{"compound": "RhPt6Cu", "space_group": "C2/m, no. 12", "method": "DFT (r2SCAN)", "energy above the convex hull [meV per atom]": 28, "cohesive energy (E_coh) [eV per atom]": 5.48, "density of states at the Fermi level [per eV per atom]": 1.31, "Sommerfeld parameter γ from the bare DOS at EF [mJ/(mol K²)]": 24.72, "mass density [g/cm^3]": 18.86, "E_form (SOC) [eV per atom]": -0.056}
{"compound": "La2Rh5As2", "space_group": "P4/mmm, no. 123", "method": "DFT (r2SCAN)", "energy above the convex hull [meV per atom]": 55, "cohesive energy (E_coh) [eV per atom]": 5.37, "density of states at the Fermi level [per eV per atom]": 0.30, "Sommerfeld parameter γ from the bare DOS at EF [mJ/(mol K²)]": 6.48, "mass density [g/cm^3]": 9.47}
{"compound": "Sr2RhO4", "space_group": "I4/mmm, no. 139", "method": "DFT (r2SCAN)", "energy above the convex hull [meV per atom]": 12, "cohesive energy (E_coh) [eV per atom]": 5.12, "density of states at the Fermi level [per eV per atom]": 0.30, "Sommerfeld parameter γ from the bare DOS at EF [mJ/(mol K²)]": 4.90, "mass density [g/cm^3]": 5.94, "experimental value": "Sr2RhO4 (I41/acd): Sommerfeld coefficient 17.71 mJ/(mol K²) (from 1.5 to 7 K, from the heat capacity, on a single crystal)"}
{"compound": "Ag8Te2S", "space_group": "C2/m", "method": "DFT (r2SCAN)", "energy above the convex hull [meV per atom]": 98, "cohesive energy (E_coh) [eV per atom]": 2.76, "density of states at the Fermi level [per eV per atom]": 0.29, "Sommerfeld parameter γ from the bare DOS at EF [mJ/(mol K²)]": 7.4, "mass density [g/cm^3]": 8.13, "E_form (SOC) [eV per atom]": 0.012}
{"compound": "Ti2Ni9Rh", "space_group": "P4/mmm, no. 123", "method": "DFT (r2SCAN)", "energy above the convex hull [meV per atom]": 85, "cohesive energy (E_coh) [eV per atom]": 4.98, "density of states at the Fermi level [per eV per atom]": 0.73, "Sommerfeld parameter γ from the bare DOS at EF [mJ/(mol K²)]": 20.5, "mass density [g/cm^3]": 8.78}
{"compound": "La3CuSn3", "space_group": "C2/m, no. 12", "method": "DFT (r2SCAN)", "energy above the convex hull [meV per atom]": 33, "cohesive energy (E_coh) [eV per atom]": 4.42, "density of states at the Fermi level [per eV per atom]": 0.46, "Sommerfeld parameter γ from the bare DOS at EF [mJ/(mol K²)]": 7.49, "mass density [g/cm^3]": 6.89, "E_form (SOC) [eV per atom]": -0.782}
{"compound": "La5SnSi2", "space_group": "I4/mcm, no. 140", "method": "DFT (r2SCAN)", "energy above the convex hull [meV per atom]": 0.0, "cohesive energy (E_coh) [eV per atom]": 4.78, "density of states at the Fermi level [per eV per atom]": 0.77, "Sommerfeld parameter γ from the bare DOS at EF [mJ/(mol K²)]": 14.56, "mass density [g/cm^3]": 5.93, "E_form (SOC) [eV per atom]": -0.746}
{"compound": "CaPd2Ag", "space_group": "P4/mmm", "method": "DFT (r2SCAN)", "energy above the convex hull [meV per atom]": 38, "cohesive energy (E_coh) [eV per atom]": 3.79, "density of states at the Fermi level [per eV per atom]": 0.27, "Sommerfeld parameter γ from the bare DOS at EF [mJ/(mol K²)]": 2.56, "mass density [g/cm^3]": 8.44}
{"compound": "PtZnAl2", "space_group": "Cmcm, no. 63", "method": "DFT (r2SCAN)", "energy above the convex hull [meV per atom]": 126, "cohesive energy (E_coh) [eV per atom]": 4.18, "density of states at the Fermi level [per eV per atom]": 0.22, "Sommerfeld parameter γ from the bare DOS at EF [mJ/(mol K²)]": 2.08, "mass density [g/cm^3]": 8.37, "E_form (SOC) [eV per atom]": -0.589}
{"compound": "Ni5Rh2Cu2", "space_group": "C2/m, no. 12", "method": "DFT (r2SCAN)", "energy above the convex hull [meV per atom]": 39, "cohesive energy (E_coh) [eV per atom]": 4.62, "density of states at the Fermi level [per eV per atom]": 0.83, "Sommerfeld parameter γ from the bare DOS at EF [mJ/(mol K²)]": 17.55, "mass density [g/cm^3]": 9.97}
{"compound": "FeNi2PdPt", "space_group": "P21/m, no. 11", "method": "DFT (r2SCAN)", "energy above the convex hull [meV per atom]": 100, "cohesive energy (E_coh) [eV per atom]": 4.85, "density of states at the Fermi level [per eV per atom]": 0.86, "Sommerfeld parameter γ from the bare DOS at EF [mJ/(mol K²)]": 10.10, "mass density [g/cm^3]": 12.26, "E_form (SOC) [eV per atom]": -0.097}
{"compound": "MgZr6Rh5", "space_group": "Immm, no. 71", "method": "DFT (r2SCAN)", "energy above the convex hull [meV per atom]": 84, "cohesive energy (E_coh) [eV per atom]": 5.90, "density of states at the Fermi level [per eV per atom]": 0.65, "Sommerfeld parameter γ from the bare DOS at EF [mJ/(mol K²)]": 18.2, "mass density [g/cm^3]": 8.22}
{"compound": "Au6In2Si", "space_group": "R-3m, no. 166", "method": "DFT (r2SCAN)", "energy above the convex hull [meV per atom]": 50, "cohesive energy (E_coh) [eV per atom]": 3.42, "density of states at the Fermi level [per eV per atom]": 0.31, "Sommerfeld parameter γ from the bare DOS at EF [mJ/(mol K²)]": 6.57, "mass density [g/cm^3]": 13.69, "E_form (SOC) [eV per atom]": -0.089}
{"compound": "LaNi3Cu", "space_group": "Imma", "method": "DFT (r2SCAN)", "energy above the convex hull [meV per atom]": 65, "cohesive energy (E_coh) [eV per atom]": 4.53, "density of states at the Fermi level [per eV per atom]": 0.58, "Sommerfeld parameter γ from the bare DOS at EF [mJ/(mol K²)]": 6.85, "mass density [g/cm^3]": 7.82}
{"compound": "NiSe", "space_group": "P-3m1", "method": "r²SCAN+rVV10", "energy above the convex hull [meV per atom]": 87, "cohesive energy (E_coh) [eV per atom]": 4.08, "density of states at the Fermi level [per eV per atom]": 0.85, "Sommerfeld parameter γ from the bare DOS at EF [mJ/(mol K²)]": 4.00, "mass density [g/cm^3]": 6.20, "experimental value": "NiSe (mäkinenite, R3m): density 7.23 g/cm³; NiSe (phase not stated): cohesive energy 728 kJ/mol (heats of formation)"}
{"compound": "LiBa3PtO6", "space_group": "R-3c", "method": "DFT (r2SCAN)", "energy above the convex hull [meV per atom]": 0.0, "cohesive energy (E_coh) [eV per atom]": 4.93, "density of states at the Fermi level [per eV per atom]": 0.59, "Sommerfeld parameter γ from the bare DOS at EF [mJ/(mol K²)]": 15.4, "mass density [g/cm^3]": 6.91, "E_form (SOC) [eV per atom]": -2.188}
{"compound": "ZrNbAs", "space_group": "Pnma", "method": "DFT (r2SCAN)", "energy above the convex hull [meV per atom]": 0.0, "cohesive energy (E_coh) [eV per atom]": 5.99, "density of states at the Fermi level [per eV per atom]": 0.46, "Sommerfeld parameter γ from the bare DOS at EF [mJ/(mol K²)]": 3.27, "mass density [g/cm^3]": 7.85}
{"compound": "Ti7Bi", "space_group": "I4/mmm", "method": "DFT (r2SCAN)", "energy above the convex hull [meV per atom]": 32, "cohesive energy (E_coh) [eV per atom]": 4.45, "density of states at the Fermi level [per eV per atom]": 0.83, "Sommerfeld parameter γ from the bare DOS at EF [mJ/(mol K²)]": 15.60, "mass density [g/cm^3]": 6.18, "E_form (SOC) [eV per atom]": -0.047}
{"compound": "CoRh4Ir5", "space_group": "P4/mmm, no. 123", "method": "DFT (r2SCAN)", "energy above the convex hull [meV per atom]": 30, "cohesive energy (E_coh) [eV per atom]": 6.21, "density of states at the Fermi level [per eV per atom]": 1.07, "Sommerfeld parameter γ from the bare DOS at EF [mJ/(mol K²)]": 25.3, "mass density [g/cm^3]": 17.37, "E_form (SOC) [eV per atom]": -0.011}
{"compound": "Ta3Cr", "space_group": "Immm, no. 71", "method": "DFT (r2SCAN)", "energy above the convex hull [meV per atom]": 96, "cohesive energy (E_coh) [eV per atom]": 6.75, "density of states at the Fermi level [per eV per atom]": 0.91, "Sommerfeld parameter γ from the bare DOS at EF [mJ/(mol K²)]": 8.64, "mass density [g/cm^3]": 15.03, "E_form (SOC) [eV per atom]": 0.079}
{"compound": "Sr3In4Al2", "space_group": "C2/m, no. 12", "method": "DFT (r2SCAN)", "energy above the convex hull [meV per atom]": 43, "cohesive energy (E_coh) [eV per atom]": 2.93, "density of states at the Fermi level [per eV per atom]": 0.34, "Sommerfeld parameter γ from the bare DOS at EF [mJ/(mol K²)]": 7.11, "mass density [g/cm^3]": 4.91}
{"compound": "Pd14PtAl", "space_group": "Amm2, no. 38", "method": "DFT (r2SCAN)", "energy above the convex hull [meV per atom]": 24, "cohesive energy (E_coh) [eV per atom]": 4.32, "density of states at the Fermi level [per eV per atom]": 1.28, "Sommerfeld parameter γ from the bare DOS at EF [mJ/(mol K²)]": 48.5, "mass density [g/cm^3]": 11.95, "E_form (SOC) [eV per atom]": -0.157}
{"compound": "Mn3Ni12Sn", "space_group": "P4/mmm", "method": "DFT (r2SCAN)", "energy above the convex hull [meV per atom]": 12, "cohesive energy (E_coh) [eV per atom]": 4.47, "density of states at the Fermi level [per eV per atom]": 0.54, "Sommerfeld parameter γ from the bare DOS at EF [mJ/(mol K²)]": 20.5, "mass density [g/cm^3]": 8.88, "E_form (SOC) [eV per atom]": -0.173}
{"compound": "Y4CoIn", "space_group": "C2/c", "method": "DFT (r2SCAN)", "energy above the convex hull [meV per atom]": 68, "cohesive energy (E_coh) [eV per atom]": 4.18, "density of states at the Fermi level [per eV per atom]": 0.75, "Sommerfeld parameter γ from the bare DOS at EF [mJ/(mol K²)]": 10.56, "mass density [g/cm^3]": 5.35}